Simulation summary

IrNiCu [I4mm] by SevenNet-0 (machine-learned potential) → elastic tensor component C44 92.23 GPa, Hill-averaged Poisson ratio 0.376, polycrystalline longitudinal sound velocity 5.050 km/s, shear sound speed (polycrystalline) 2.250 km/s, Debye characteristic temperature from elastic data 326.9 K
GaAl₃As₃Bi [R3m] by GFN1-xTB (tight binding) → elastic tensor component C44 13.54 GPa, Hill-averaged Poisson ratio 0.381, polycrystalline longitudinal sound velocity 3.712 km/s, shear sound speed (polycrystalline) 1.630 km/s, Debye characteristic temperature from elastic data 185.6 K
SrRhO₆Br [P312] by SevenNet-0+D3(BJ) (machine-learned potential) → elastic tensor component C44 34.97 GPa, Hill-averaged Poisson ratio 0.320, polycrystalline longitudinal sound velocity 5.061 km/s, shear sound speed (polycrystalline) 2.606 km/s, Debye characteristic temperature from elastic data 360.0 K
In₇P₂As₅ [R3m] by DFT-PBEsol → elastic tensor component C44 24.34 GPa, Hill-averaged Poisson ratio 0.295, Vickers hardness H_V from an empirical formula 4.174 GPa, polycrystalline longitudinal sound velocity 4.208 km/s, shear sound speed (polycrystalline) 2.268 km/s, Debye characteristic temperature from elastic data 250.1 K
CaMgRh₂Si₂ [P3̄m1] by PET-OMat-S (machine-learned potential) → elastic tensor component C44 38.74 GPa, Hill-averaged Poisson ratio 0.257, polycrystalline longitudinal sound velocity 5.441 km/s, shear sound speed (polycrystalline) 3.114 km/s, Debye characteristic temperature from elastic data 394.6 K
Au₄Ag₄Ge [I4/mmm] by MACE-MPA-0 (machine-learned potential) → elastic tensor component C44 30.06 GPa, Hill-averaged Poisson ratio 0.411, polycrystalline longitudinal sound velocity 2.998 km/s, shear sound speed (polycrystalline) 1.166 km/s, Debye characteristic temperature from elastic data 150.1 K
SrRuRhAs₂ [I4̄m2] by PET-MAD-S 1.6 (machine-learned potential) → elastic tensor component C44 15.37 GPa, Hill-averaged Poisson ratio 0.314, polycrystalline longitudinal sound velocity 4.101 km/s, shear sound speed (polycrystalline) 2.136 km/s, Debye characteristic temperature from elastic data 261.6 K
Mg₄CuAl [I422] by PET-OMat-S (machine-learned potential) → elastic tensor component C44 25.25 GPa, Hill-averaged Poisson ratio 0.343, polycrystalline longitudinal sound velocity 5.258 km/s, shear sound speed (polycrystalline) 2.569 km/s, Debye characteristic temperature from elastic data 318.6 K
Hg₄S₃Te [P3m1] by Stillinger-Weber (force field) → elastic tensor component C44 18.51 GPa, Hill-averaged Poisson ratio 0.355, polycrystalline longitudinal sound velocity 3.280 km/s, shear sound speed (polycrystalline) 1.555 km/s, Debye characteristic temperature from elastic data 173.7 K
W₂AgCuAl₈ [P312] by EAM (force field) (remark: doubtful: it relaxed to a cell whose proportions differ from the given one's by over 8%) → elastic tensor component C44 20.84 GPa, Hill-averaged Poisson ratio 0.355, polycrystalline longitudinal sound velocity 4.521 km/s, shear sound speed (polycrystalline) 2.144 km/s, Debye characteristic temperature from elastic data 282.1 K
Sc₃CoIn₂ [P4/mmm] by MACE-MPA-0 (machine-learned potential) → elastic tensor component C44 53.23 GPa, Hill-averaged Poisson ratio 0.286, polycrystalline longitudinal sound velocity 4.634 km/s, shear sound speed (polycrystalline) 2.539 km/s, Debye characteristic temperature from elastic data 310.1 K
ZrSnS₂Se₂ [P3̄m1] by rVV10 → elastic tensor component C44 10.78 GPa, Hill-averaged Poisson ratio 0.255
KLiSe [P4/nmm] by PET-OMat-S (machine-learned potential) → elastic tensor component C44 13.66 GPa, Hill-averaged Poisson ratio 0.236, polycrystalline longitudinal sound velocity 3.964 km/s, shear sound speed (polycrystalline) 2.331 km/s, Debye characteristic temperature from elastic data 263.3 K
Hg₅Zn₂Te₇ [I4̄m2] by PET-OMat-S (machine-learned potential) → elastic tensor component C44 22.39 GPa, Hill-averaged Poisson ratio 0.304, polycrystalline longitudinal sound velocity 2.838 km/s, shear sound speed (polycrystalline) 1.506 km/s, Debye characteristic temperature from elastic data 153.6 K
MnPd₅ [P4/mmm] by MACE-MPA-0 (machine-learned potential) (remark: not the ground state) → elastic tensor component C44 83.70 GPa, Hill-averaged Poisson ratio 0.344, polycrystalline longitudinal sound velocity 4.455 km/s, shear sound speed (polycrystalline) 2.172 km/s, Debye characteristic temperature from elastic data 291.9 K
Hf2ZrNi [P4/mmm] by PET-OMat-S (machine-learned potential) → elastic tensor component C44 52.81 GPa, Hill-averaged Poisson ratio 0.337, polycrystalline longitudinal sound velocity 3.942 km/s, shear sound speed (polycrystalline) 1.953 km/s, Debye characteristic temperature from elastic data 243.8 K
Cs₂AgCuBr₆ [I4/mmm] by DFT-PBEsol → elastic tensor component C44 8.54 GPa, Hill-averaged Poisson ratio 0.280, polycrystalline longitudinal sound velocity 2.356 km/s, shear sound speed (polycrystalline) 1.302 km/s, Debye characteristic temperature from elastic data 138.6 K
wurtzite HgTe [P63mc] by PET-OMat-S (machine-learned potential) → elastic tensor component C44 11.38 GPa, Hill-averaged Poisson ratio 0.317, polycrystalline longitudinal sound velocity 2.590 km/s, shear sound speed (polycrystalline) 1.342 km/s, Debye characteristic temperature from elastic data 134.2 K [experiment: HgTe (F-43m): Poisson's ratio 0.344 (isotropic average of measured elastic constants), longitudinal speed of sound 2.76 km/s (298 K), Debye temperature 141.5 K]
Cr₃FeAl₄ [P4/mmm] by MACE-MPA-0 (machine-learned potential) (remark: not the ground state) → elastic tensor component C44 107.7 GPa, Hill-averaged Poisson ratio 0.267, polycrystalline longitudinal sound velocity 6.144 km/s, shear sound speed (polycrystalline) 3.467 km/s, Debye characteristic temperature from elastic data 482.2 K
Ti₄Ru₃Al [P4/mmm] by PET-OMAD-S (machine-learned potential) → elastic tensor component C44 87.43 GPa, Hill-averaged Poisson ratio 0.290, polycrystalline longitudinal sound velocity 6.160 km/s, shear sound speed (polycrystalline) 3.352 km/s, Debye characteristic temperature from elastic data 456.7 K